Simulation summary

Calculations on TlUOBr4 (No. 12) with r2SCAN+rVV10 shifted to the HSE06 gap yield a refractive index at 589 nm (along b) of 2.07, a refractive index at 589 nm (nearly perpendicular to the bc plane) of 2.16 and a refractive index at 589 nm (at 3° from c) of 2.25.

Calculations on Cr2ZrTaO8 (010) (No. 65) (terminated by 2 O over Cr2ZrTaO4) with DFT-r2SCAN yield an outer atoms move out from slab middle (O) of 0.03 Å.

With DFT-r2SCAN, we obtain for SrCaSn (102) (No. 62) a surface energy of 0.73 J/m².

Calculations on Sr2MgMoO6 (I4/m) with DFT-r2SCAN yield a field gradient Vzz (Sr) of -3.39 ×10²¹ V/m², a field gradient's asymmetry (Sr) of 0.00, a quadrupole coupling size (Sr) of 25.0 MHz, a highest NQR line (Sr) of 4.17 MHz, a field gradient Vzz (Mg) of 0.091 ×10²¹ V/m² and a field gradient's asymmetry (Mg) of 0.02.

With r2SCAN+U+rVV10, we obtain for sanguite (potassium trichloridocuprate(II)) (No. 14) a calculated band gap of 1.47 eV.

As measured, CsPbCO3F (P-6m2) has a highest zone-centre phonon of 1407 cm⁻¹ (vibrational spectroscopy). Calculations on CsPbCO3F (No. 187) with DFT-r2SCAN (remark: without LO-TO splitting) yield a top optical phonon of 1425 cm⁻¹.

With DFT-r2SCAN, we obtain for Pd6AlSn (No. 123) a colour CIELAB (L*) of 85, a colour CIELAB (a*) of -2, a colour CIELAB (b*) of 1 and a colour CIELAB (C*) of 2.

With DFT-HSE06, we obtain for the neutral point defect C_i in La8Ge5As (No. 82) (28-atom cell) a density of states within about 0.4 eV of the Fermi level of 0.465 states/eV per atom.